The measured first electron affinity of lutetium is 23 kJ/mol. For astatine, the first electron affinity is 233 kJ/mol. The element iridium has a first electron affinity of 151 kJ/mol. What is the first electron affinity of krypton? It is zero or negative, since the atom doesn't bind an extra electron. For hafnium, the first electron affinity is 17 kJ/mol. For rhodium, the first electron affinity is 110 kJ/mol.